First-principles data

With r2SCAN, we obtain for Ga3AlN4 in #6 (remark: signs depend on the cell's orientation) a piezoelectric stress coefficient e11 of 0.89 C/m2, a piezoelectric stress coefficient e12 of -0.47 C/m2, a piezoelectric stress coefficient e13 of -0.45 C/m2, a piezoelectric stress coefficient e15 of 0.00 C/m2, a piezoelectric stress coefficient e24 of 0.04 C/m2 and a piezoelectric stress coefficient e26 of -0.30 C/m2. Calculations on Mg4RhAg2 in #166 with r2SCAN yield a rhodium electric field gradient (Vzz) of -2.07 ×10²¹ V/m², an EFG asymmetry (Rh) of 0.00, a silver electric field gradient (Vzz) of -2.02 ×10²¹ V/m² and an EFG asymmetry (Ag) of 0.00. Calculations on orthorhombic YF3 (temperature: 600 K) with r2SCAN yield a size of cubic forces relative to harmonic forces in per cent for classical thermal motion of 21, a percentage of the inverse lifetime of heat-carrying phonons due to four-phonon collisions of 12 and a percentage contribution of tunneling to thermal conductivity of 29. With r2SCAN, we obtain for CsCuGaF6 in #74 a density-of-states mass of conduction electrons of 10 m_0, a 300 K effective density of conduction-band states NC of 8.4e+20 cm^-3, an energy separation to the next conduction band of the same spin of 2.98 eV, a hole effective mass mh* of 24 m_0, a density of states effective mass of holes of 13 m_0 and an effective DOS Nv (T = 300 K) of 1.1e+21 cm^-3. With r2SCAN+U, we obtain for CuNiPdO4 in #74 an O 2p orbital occupancy per atom of 5.0 and a band center ε_2p − E_VBM of occupied O states of -4.17 eV. With r2SCAN, we obtain for Hf2CuSi2 in C2/m a σ_abs/V for a small spherical nanoparticle in water at λ = 400–700 nm of 13 μm²/μm³ and a σ_abs/V for a small spherical nanoparticle in water at λ = 700–1350 nm of 4.9 μm²/μm³. With r2SCAN, we obtain for CdAl2Se2S2 in #5 a theoretical E_gap of 2.9 eV. Calculations on the Fm-3m Ag(111)/P63mc CdSe(0001)A interface with r2SCAN+rVV10 yield a smallest cross-interface atomic separation of 2.86 Å and an interface dipole potential of 0.05 eV. With B1WC, we obtain for CoSiO3 in #51 a highest spin moment of any atom of 2.687 Bohr magnetons. With r2SCAN shifted to the HSE06 gap, we obtain for LiSnSbS4 in #74 a theoretical energy difference ΔE (absorption onset minus band gap) of 1.06 eV, a direct absorption onset at α = 10 μm⁻¹ of 1.90 eV, a direct-transition absorption coefficient α(589 nm) of 13 per μm and a maximum theoretical PV efficiency for a 0.5-micrometer-thick absorber (direct absorption only) of 5.7 %. Calculations on the (001) surface of K3In4Bi4 in I4/mmm with LDA yield a surface energy σ of 0.1 J/m2. With HSE06 with spin–orbit coupling, we obtain for hole transport in Nb2Ir2InSb in #122 a Seebeck coefficient S at T = 900 K and doping concentration 1e+18 cm⁻³ of 577 uV/K, a Seebeck coefficient S at T = 900 K and doping concentration 1e+19 cm⁻³ of 452 uV/K, a Seebeck coefficient S at T = 900 K and doping concentration 1e+20 cm⁻³ of 267 uV/K and a Seebeck coefficient S at T = 900 K and doping concentration 1e+21 cm⁻³ of 134 uV/K. With r2SCAN, we obtain for IrO2 in #164 a density of 10.25 g/cm3, a formation energy ΔEcp relative to the most competing phases of 304 meV per atom, a cohesive energy of the solid of 4.91 eV atom⁻¹ and a total DOS at the Fermi energy of 0.74 per eV per atom. Experimentally, IrO2 (P42/mnm) has a density of 11.655 g/cm³. Experimentally, IrO2 (tetragonal, P42/mnm) has a cohesive energy of 4.6736 eV per atom (0 K). Calculations on electron carriers in Ba3SrSi8O8N8 in #1 with HSE06 with spin–orbit coupling yield a Seebeck coefficient S at T = 300 K and doping concentration 1e+18 cm⁻³ of -521 uV/K, a Seebeck coefficient S at T = 300 K and doping concentration 1e+19 cm⁻³ of -322 uV/K, a Seebeck coefficient S at T = 300 K and doping concentration 1e+20 cm⁻³ of -128 uV/K and a Seebeck coefficient S at T = 300 K and doping concentration 1e+21 cm⁻³ of -16 uV/K. Calculations on BaCdSn2F8 in #10 with r2SCAN+rVV10 shifted to the HSE06 gap yield a RI at 589 nm (along a) of 1.72, a RI at 589 nm (along b) of 1.75 and a c-axis refractive index at 589 nm of 1.96. Calculations on PrNdO2Br2 in P4mm with r2SCAN+rVV10 yield an atomic volume of 21 Å3/atom. With r2SCAN shifted to the HSE06 gap, we obtain for CaCuMg14O16 in #47 a long-wavelength index of refraction of 1.71, an ε∞ of 2.93, a 589 nm refractive index of 1.74, a Δn(λ → ∞) of 0.094, a birefringence at 589 nm of 0.128 and an Abbe coefficient of 31. With r2SCAN, we obtain for LaTa2O6 in C2/m a B0 of 141 GPa. With r2SCAN, we obtain for CrRu3Ir12 in #123 a mean atoms-in-molecules (AIM) charge on Cr of 1.14 e, a mean atoms-in-molecules (AIM) charge on Ru of 0.37 e and a mean atoms-in-molecules (AIM) charge on Ir of -0.19 e. With r2SCAN+rVV10, we obtain for Ga3AlBr6 in Cmc21 a splitting of the top two valence bands of 0.00 eV. With r2SCAN+rVV10, we obtain for Y5Bi4P in #87 an atomic volume of 29 Å3/atom. With r2SCAN+rVV10, we obtain for Cs2AgCuCl4 in #70 a Cs 5p orbital occupancy per atom of 6.0, a band center ε_5p − E_VBM of occupied Cs states of -8.40 eV, an Ag 4d orbital occupancy per atom of 9.9, a band center ε_4d − E_VBM of occupied Ag states of -3.21 eV, a Cu 3d orbital occupancy per atom of 9.9 and a band center ε_3d − E_VBM of occupied Cu states of -0.49 eV. Calculations on La4GeTeSe2 in #10 with HSE06 yield a theoretical band gap including spin-orbit coupling of 0.00 eV. Calculations on CaMg2CrN4 in #31 (temperature: 300 K) with r2SCAN yield a frequency at 50% cumulative lattice thermal conductivity for 100 nm grains of 101 cm^-1 and a frequency at 90% cumulative lattice thermal conductivity for 100 nm grains of 281 cm^-1. With HSE06, we obtain for InSb2Se4Br in #12 (geometry optimized at the r²SCAN+rVV10 level) a theoretical E_gap of 1.6 eV. As measured, it has a band gap of 1.35 eV (UV-vis diffuse reflectance). With r2SCAN+rVV10, we obtain for InSnO3 in P-31m an atomic volume of 17 Å3/atom. Calculations on an indium–vacancy defect pair (InGa–VGa) in beta-Ga2O3 in #12 with PBE0 (remark: In_Ga–v_Ga can rearrange into a lower defect; the host may rearrange around v_Ga(-2); v_Ga can rearrange into a lower defect) yield an association energy for In_Ga⁰ + Vac_Ga⁻² ⇌ (In_Ga-Vac_Ga)⁻² (positive = bound) of 0.16 eV. Calculations on PdAg4Au4 in #139 with r2SCAN yield an average Bader volume of Pd of 16.6 Å³, an average Bader volume of Ag of 15.7 Å³ and an average Bader volume of Au of 18.7 Å³. With r2SCAN, we obtain for NbO-type WN a density of 14.29 g/cm3, a formation energy ΔEcp relative to the most competing phases of -14 meV per atom, a cohesive energy of the solid of 6.86 eV atom⁻¹ and a total DOS at the Fermi energy of 0.26 per eV per atom. As measured, WN (hexagonal, P-6m2) has a density of 15940 kg/m³. With r2SCAN with spin–orbit coupling, we obtain for Pb4Zr3TiO12 in #1 a band gap Eg including spin-orbit coupling (r2SCAN) of 3.07 eV. Calculations on a (110) slab of BaCuSi in #198 with r2SCAN+rVV10 yield an E_vac − EF of 2.1 eV. Calculations on a gallium vacancy defect (VGa) in GaAlN2 in #156 with HSE06 yield a (0/-1) level relative to the valence band maximum of 1.72 eV, a (0/-1) level's depth below the conduction band minimum of 2.49 eV, a (-1/-2) level relative to the valence band maximum of 2.22 eV, a (-1/-2) level's depth below the conduction band minimum of 1.99 eV, a (-2/-3) level relative to the valence band maximum of 2.76 eV and a (-2/-3) level's depth below the conduction band minimum of 1.45 eV.